PBEsol predicts that TaGeSi (space group P4/nmm) has a 300 K lattice-scattering resistivity in the basal plane of 9.345 μΩ-cm, a c-axis electron-phonon resistivity at 300 K of 13.35 μΩ-cm, an electron-phonon coupling strength λ of 0.274 and an average distance an electron travels between collisions at 300 K of 13.39 nm. Experiment gives TaGeSi (P6222) a resistivity of 60 μΩ cm (298 K).
r2SCAN predicts that Y₂C (space group R3̄m) has a 300 K lattice-scattering resistivity in the basal plane of 45.50 μΩ-cm, a c-axis electron-phonon resistivity at 300 K of 161.0 μΩ-cm, an electron-phonon coupling strength λ of 0.278 and an average distance an electron travels between collisions at 300 K of 4.097 nm. When Y2C (R-3m) is measured, the resistivity is 217 μΩ cm (polycrystal, 300 K) and the resistivity is 446 μΩ cm (293 K).
PBEsol predicts that TiZrVC2 (space group R3m) (on the lattice of TiTaVC2) has a 300 K lattice-scattering resistivity in the basal plane of 20.36 μΩ-cm, a c-axis electron-phonon resistivity at 300 K of 41.30 μΩ-cm, an electron-phonon coupling strength λ of 0.383 and an average distance an electron travels between collisions at 300 K of 5.336 nm.
PBEsol predicts that Hf₂Ni (space group I4/mcm) has a 300 K lattice-scattering resistivity in the basal plane of 124.1 μΩ-cm, a c-axis electron-phonon resistivity at 300 K of 98.69 μΩ-cm, an electron-phonon coupling strength λ of 0.584 and an average distance an electron travels between collisions at 300 K of 2.179 nm.
r2SCAN gives NiAs-type NiTe a 300 K lattice-scattering resistivity in the basal plane of 22.15 μΩ-cm, a c-axis electron-phonon resistivity at 300 K of 15.50 μΩ-cm, an electron-phonon coupling strength λ of 0.529 and an average distance an electron travels between collisions at 300 K of 5.302 nm.
PBEsol predicts that NbGa₃ (space group I4/mmm) has a 300 K lattice-scattering resistivity in the basal plane of 24.38 μΩ-cm, a c-axis electron-phonon resistivity at 300 K of 22.99 μΩ-cm, an electron-phonon coupling strength λ of 0.120 and an average distance an electron travels between collisions at 300 K of 25.37 nm.
PBEsol predicts that In (space group I4/mmm) has a 300 K lattice-scattering resistivity in the basal plane of 7.433 μΩ-cm, a c-axis electron-phonon resistivity at 300 K of 7.970 μΩ-cm, an electron-phonon coupling strength λ of 0.913 and an average distance an electron travels between collisions at 300 K of 9.587 nm. When it is measured, the resistivity is 8.33 μΩ cm (in the basal plane, 298 K), the resistivity is 8 μΩ cm (tetragonal, single crystal, along c, 298 K) and the electron–phonon coupling constant is 0.69 (by McMillan's formula, inverted McMillan formula from Tc and the Debye temperature).
r2SCAN predicts that B2 LuAu (space group Pm3̄m) (+3% equibiaxial strain in (001), other strain components zero) has a 300 K lattice-scattering resistivity in the basal plane of 24.16 μΩ-cm, a c-axis electron-phonon resistivity at 300 K of 24.68 μΩ-cm, an electron-phonon coupling strength λ of 0.636 and an average distance an electron travels between collisions at 300 K of 4.844 nm.
r2SCAN gives Pt (+3% equibiaxial strain in (001), other strain components zero) a 300 K lattice-scattering resistivity in the basal plane of 16.53 μΩ-cm, a c-axis electron-phonon resistivity at 300 K of 16.98 μΩ-cm, an electron-phonon coupling strength λ of 1.012 and an average distance an electron travels between collisions at 300 K of 3.450 nm. Experiment gives unstrained Pt (Fm-3m) a resistivity of 10.5 μΩ cm (bulk), a resistivity of 10 μΩ cm (293 K) and an electron–phonon coupling constant of 0.6 (empirical, from tunnelling, Tc and specific heat).
PBEsol predicts that Ti₂AlN MAX phase has a 300 K lattice-scattering resistivity in the basal plane of 16.52 μΩ-cm, a c-axis electron-phonon resistivity at 300 K of 22.41 μΩ-cm, an electron-phonon coupling strength λ of 0.265 and an average distance an electron travels between collisions at 300 K of 8.695 nm. Experimentally, it has a resistivity of 39 μΩ cm (295 K) and a resistivity of 25 μΩ cm (ceramic).
PBEsol predicts that anti-CdI2-type Ag₂O has a 300 K lattice-scattering resistivity in the basal plane of 36.08 μΩ-cm, a c-axis electron-phonon resistivity at 300 K of 33.64 μΩ-cm, an electron-phonon coupling strength λ of 0.524 and an average distance an electron travels between collisions at 300 K of 3.187 nm.
r2SCAN predicts that gamma-TiAl (space group P4/mmm) (at 4 GPa) has a 300 K lattice-scattering resistivity in the basal plane of 13.59 μΩ-cm, a c-axis electron-phonon resistivity at 300 K of 24.44 μΩ-cm, an electron-phonon coupling strength λ of 0.380 and an average distance an electron travels between collisions at 300 K of 6.431 nm. Measurements on TiAl (phase not stated) at ambient pressure find a resistivity of 48.5 μΩ cm (fused sample).
PBEsol predicts that CsCl-type ScRu (-1% (001) biaxial strain) (remark: doubtful: the k-mesh, or the interpolation on it, may be too coarse) has a 300 K lattice-scattering resistivity in the basal plane of 7.907 μΩ-cm, a c-axis electron-phonon resistivity at 300 K of 7.392 μΩ-cm, an electron-phonon coupling strength λ of 0.430 and an average distance an electron travels between collisions at 300 K of 9.527 nm.
PBEsol gives CaCu₅ (space group P6/mmm) a 300 K lattice-scattering resistivity in the basal plane of 6.880 μΩ-cm, an electron-phonon coupling strength λ of 0.198 and an average distance an electron travels between collisions at 300 K of 16.83 nm.
PBEsol predicts that HfTiB₂ (space group P4/mmm) (with the lattice vectors of HfTiC₂) has a 300 K lattice-scattering resistivity in the basal plane of 7.655 μΩ-cm, a c-axis electron-phonon resistivity at 300 K of 7.439 μΩ-cm, an electron-phonon coupling strength λ of 0.436 and an average distance an electron travels between collisions at 300 K of 8.644 nm.
r2SCAN predicts that rock-salt ZrN (space group Fm-3m) (+2.4% biaxial strain in the (001) plane) has a 300 K lattice-scattering resistivity in the basal plane of 21.06 μΩ-cm, a c-axis electron-phonon resistivity at 300 K of 14.48 μΩ-cm, an electron-phonon coupling strength λ of 0.999 and an average distance an electron travels between collisions at 300 K of 3.883 nm. Experimentally, unstrained ZrN (Fm-3m) has an electron–phonon coupling constant of 0.67. Experimentally, unstrained ZrN (NaCl type, Fm-3m) has a resistivity of 13.6 μΩ cm (298 K). Experimentally, unstrained ZrN (fcc, Fm-3m) has a resistivity of 21 μΩ cm.